Compound & Space group & Case & Functional & Result & measured \\
\hline
NiSi$_{2}$ & - & (111)-oriented slab, about 9 Å thick & PBEsol & mean density of states in a window of roughly ±0.2 eV centred on E$_{F}$ 0.319 states/eV per atom & - \\
Pd & Fm$\bar{3}$m, No. 225 & +1.12% shear strain between [110] and [001] & r2SCAN & mean density of states in a window of roughly ±0.2 eV centred on E$_{F}$ 2.040 states/eV per atom; avg. Fermi velocity v$_{F}$ 2.926 10⁵ m/s; isotropically averaged Drude plasma energy 7.305 eV; orientation-averaged ρλ product 4.438 10⁻¹⁶ Ω m²; energy difference ΔE with respect to the unstrained lattice 0.336 meV/atom; τ 0.692 GPa & unstrained Pd (Fm-3m): plasma energy 5.67 eV (from infrared Drude fit, optical) \\
MoAg & Pmma & on the lattice of MoIr & LDA+SOC & mean density of states in a window of roughly ±0.2 eV centred on E$_{F}$ 0.695 states/eV per atom; avg. Fermi velocity v$_{F}$ 4.527 10⁵ m/s & - \\
KSnP & P6$_{3}$/mmc, No. 194 & on the lattice of KZnP & rSCAN & mean density of states in a window of roughly ±0.2 eV centred on E$_{F}$ 0.562 states/eV per atom & - \\
CoO2 & - & sheet, two layers, parallel, O over a deeper O & r2SCAN+rVV10 & mean density of states in a window of roughly ±0.2 eV centred on E$_{F}$ 0.653 states/eV per atom; spin polarisation near the Fermi level -98.62 %; largest atomic spin magnetic moment 0.720 Bohr magnetons & - \\
L12 Pt$_{3}$Sn & - & at 12 GPa & PBEsol & mean density of states in a window of roughly ±0.2 eV centred on E$_{F}$ 0.295 states/eV per atom; avg. Fermi velocity v$_{F}$ 3.261 10⁵ m/s; Voigt–Reuss–Hill shear modulus 86.18 GPa; Young's modulus (Voigt–Reuss–Hill average) 235.5 GPa; stiffness matrix element C11 382.9 GPa; stiffness matrix element C12 249.2 GPa & - \\
Nb3Ir & Pm-3n & - & PBE & mean density of states in a window of roughly ±0.2 eV centred on E$_{F}$ 0.660 states/eV per atom & - \\
Ti & Fm-3m & - & LDA & mean density of states in a window of roughly ±0.2 eV centred on E$_{F}$ 1.672 states/eV per atom; avg. Fermi velocity v$_{F}$ 3.583 10⁵ m/s; isotropically averaged Drude plasma energy 6.100 eV; orientation-averaged ρλ product 5.154 10⁻¹⁶ Ω m² & Ti (P63/mmc): plasma energy 2.52 eV (Drude fit by eye to infrared optical constants) \\
LiAl & Fd$\bar{3}$m, No. 227 & on the lattice of LiZn & PBEsol & mean density of states in a window of roughly ±0.2 eV centred on E$_{F}$ 0.168 states/eV per atom; avg. Fermi velocity v$_{F}$ 5.166 10⁵ m/s; Voigt–Reuss–Hill shear modulus 47.54 GPa; Young's modulus (Voigt–Reuss–Hill average) 119.0 GPa; stiffness matrix element C11 109.9 GPa; stiffness matrix element C12 64.66 GPa & - \\
B11 ZrAg & - & +3.6% uniaxial strain along [110] & r2SCAN & mean density of states in a window of roughly ±0.2 eV centred on E$_{F}$ 0.541 states/eV per atom; avg. Fermi velocity v$_{F}$ 4.726 10⁵ m/s; isotropically averaged Drude plasma energy 4.307 eV; orientation-averaged ρλ product 14.16 10⁻¹⁶ Ω m²; energy difference ΔE with respect to the unstrained lattice 10.84 meV/atom; axial stress under uniaxial loading (tensile positive) 4.849 GPa & - \\
Zr3Al & Pm-3m & - & LDA & mean density of states in a window of roughly ±0.2 eV centred on E$_{F}$ 0.693 states/eV per atom; avg. Fermi velocity v$_{F}$ 3.609 10⁵ m/s & - \\
B2 ScPt & Pm$\bar{3}$m, No. 221 & - & rev-vdW-DF2 & mean density of states in a window of roughly ±0.2 eV centred on E$_{F}$ 0.598 states/eV per atom; avg. Fermi velocity v$_{F}$ 7.480 10⁵ m/s & - \\
WVC$_{2}$ & Pmm2, No. 25 & - & PBE & mean density of states in a window of roughly ±0.2 eV centred on E$_{F}$ 0.729 states/eV per atom; avg. Fermi velocity v$_{F}$ 2.939 10⁵ m/s & - \\
LaGe$_{2}$ & I4/mmm, No. 139 & - & SCAN & mean density of states in a window of roughly ±0.2 eV centred on E$_{F}$ 0.418 states/eV per atom; avg. Fermi velocity v$_{F}$ 7.190 10⁵ m/s & - \\
D022 TaAl$_{3}$ & - & -1.2% biaxial strain in the (110) plane & PBE & mean density of states in a window of roughly ±0.2 eV centred on E$_{F}$ 0.150 states/eV per atom; avg. Fermi velocity v$_{F}$ 3.470 10⁵ m/s & - \\
RuCoSi4 & C2/m & (110) surface, 10.7 Å film & PBEsol & mean density of states in a window of roughly ±0.2 eV centred on E$_{F}$ 0.410 states/eV per atom & - \\
In2Cu & P-3m1 & - & PBEsol & mean density of states in a window of roughly ±0.2 eV centred on E$_{F}$ 0.346 states/eV per atom; Voigt–Reuss–Hill shear modulus 16.49 GPa; Young's modulus (Voigt–Reuss–Hill average) 45.48 GPa; stiffness matrix element C11 70.79 GPa; stiffness matrix element C12 52.36 GPa; stiffness matrix element C13 51.89 GPa & - \\
RhGa$_{3}$ & Pm$\bar{3}$m, No. 221 & - & WC & mean density of states in a window of roughly ±0.2 eV centred on E$_{F}$ 0.559 states/eV per atom & - \\
Nb$_{2}$CSn MAX phase & - & - & PBE+SOC & mean density of states in a window of roughly ±0.2 eV centred on E$_{F}$ 0.432 states/eV per atom & - \\
TiTaSi$_{2}$ & P4/mmm, No. 123 & - & LAK & mean density of states in a window of roughly ±0.2 eV centred on E$_{F}$ 0.539 states/eV per atom & - \\
hcp Ru & P6$_{3}$/mmc, No. 194 & at 9 GPa & PBE & mean density of states in a window of roughly ±0.2 eV centred on E$_{F}$ 0.684 states/eV per atom; avg. Fermi velocity v$_{F}$ 7.731 10⁵ m/s & - \\
CaPd2Si2 & I4/mmm & - & LDA & mean density of states in a window of roughly ±0.2 eV centred on E$_{F}$ 0.527 states/eV per atom & - \\
hexagonal PtSn & - & -3.6% biaxial strain in the (0001) plane & PBEsol & mean density of states in a window of roughly ±0.2 eV centred on E$_{F}$ 0.421 states/eV per atom; avg. Fermi velocity v$_{F}$ 8.186 10⁵ m/s; isotropically averaged Drude plasma energy 7.164 eV; in-plane Drude plasma frequency 7.695 eV; c-axis Drude plasma frequency 5.960 eV; orientation-averaged ρλ product 10.19 10⁻¹⁶ Ω m² & - \\
CsCl-type PdCa & - & - & r2SCAN & mean density of states in a window of roughly ±0.2 eV centred on E$_{F}$ 0.368 states/eV per atom; isotropically averaged Drude plasma energy 4.793 eV; orientation-averaged ρλ product 17.29 10⁻¹⁶ Ω m² & - \\